- Ta3Fe3BP2 (P-62m): r2SCAN meta-GGA heat of formation -0.59 eV per atom
- AuCu3-type In$_{3}$Y (No. 221), under biaxial strain of +1% in the (001) plane: r2SCAN meta-GGA mean atomic volume 24.9 Å³ per atom; vs experiment: unstrained In3Y (Pm-3m): volume = 24.33 Å³/atom (diffraction)
- IrUO$_{6}$ (No. 148): r2SCAN+U heat of formation -1.86 eV per atom
- Sc3Y2N5 (I4/mmm), neutral N vacancy (next to 1 Sc and 5 Y), 50-atom cell: r2SCAN+D3(BJ) (remark: doubtful) total spin moment per cell 0.000 μ_B, max. atomic spin moment m$_{s}$ 0.000 μ_B
- Sn$_{2}$Sb$_{4}$Te$_{5}$ (No. 166): DFT (PBE) heat of formation -0.16 eV per atom
- Zr$_{3}$HfO$_{8}$ (No. 121), under biaxial strain of +1.5% in the (110) plane: PBE0 calculated electronic band gap 6.56 eV
- TlI$_{3}$ (No. 62): HSE06 hybrid DFT calculated E$_{g}$ (direct) 2.30 eV
- MoWNb (No. 107): DFT (PBE) mean atomic volume 16.5 Å³ per atom
- Ru$_{3}$LaSi$_{2}$ (No. 191): r2SCAN meta-GGA magnetic moment 0.00 μB per atom
- rock-salt CaSe (Fm-3m), +0.75% uniaxial strain along [001]: DFT (PBE) direction-averaged hole mass m$_{h}$ (harmonic mean) 0.404 m_0, strain energy 0.459 meV atom⁻¹, σ (uniaxial, tension positive) 0.706 GPa
- Pb$_{2}$BaP$_{2}$ (No. 164): DFT (PBEsol) lowest optical phonon frequency at Γ (imaginary shown as negative) 56.70 cm^-1
- Na2LiBiO4 (P2/m): DFT (PBEsol) heat of formation -1.45 eV per atom
- YGaN2 (P3m1): PET-OMat-S (machine-learned potential) lowest optical phonon frequency at Γ (imaginary shown as negative) 114.9 cm^-1
- Ni$_{2}$Cu$_{3}$O$_{5}$ (No. 1): r2SCAN meta-GGA mean atomic volume 9.5 Å³ per atom
- TiLa$_{2}$N$_{2}$S$_{2}$ (No. 139), NM calculation: r2SCAN meta-GGA heat of formation -2.14 eV per atom
- 4H-Ag (P63/mmc), -1.5% biaxial strain in the (0001) plane: SCC-DFTB (tight binding) calculated electronic band gap 0.00 eV; vs experiment: unstrained Ag (Fm-3m): band gap = 0 eV (a metal, no gap)
- NaCl: PET-OMAD-S (machine-learned potential) mean atomic volume 22.1 Å³ per atom; vs experiment: volume = 22.19 Å³/atom (diffraction)
- Be$_{2}$NiCo$_{2}$ (No. 139): r2SCAN meta-GGA theoretical density 7.06 g/cm3, formation energy ΔE$_{cp}$ relative to the most competing phases 30 meV atom⁻¹, cohesive energy per atom 4.59 eV per atom, electronic DOS g(E$_{F}$) 0.41 per eV per atom
- AlCuAg (No. 216): r2SCAN meta-GGA mean atomic volume 16.8 Å³ per atom
- low quartz (SiO$_{2}$), (0001) plane strained biaxially by +2.4%, remaining dimensions unchanged: DFT (PBEsol) mean nearest-neighbor separation 1.622 Å, min. Si–1NN distance 1.622 Å, maximum first-shell bond length around silicon 1.624 Å
- Pb$_{2}$GaMg$_{6}$ (No. 189): r2SCAN meta-GGA theoretical density 5.05 g/cm3, formation energy ΔE$_{cp}$ relative to the most competing phases 28 meV atom⁻¹, cohesive energy per atom 2.22 eV per atom, electronic DOS g(E$_{F}$) 0.21 per eV per atom
- tetragonal TiPbO$_{3}$ (No. 99), 10 GPa: DFT (PBEsol) (remark: doubtful) m$_{e}$* 0.67 m_0
- Al$_{3}$Ga$_{33}$N$_{36}$ containing carbon as an impurity: VASP (PBE+U) energy of the defect level above the VB edge 0.9557 eV, energy barrier for hole capture 0.263 eV, log₁₀ of the hole capture constant c$_{p}$ -7.34 cm³/s, DLTS T$_{max}$ 447 K
- wurtzite ZnS (No. 186), under biaxial strain of +1% in the (0001) plane: revPBE+D3(BJ) m$_{e}$* 0.18 m_0; vs experiment: unstrained ZnS (P63mc): electron mass = 0.28 m_e (experimental value quoted from Madelung's 1992 compilation)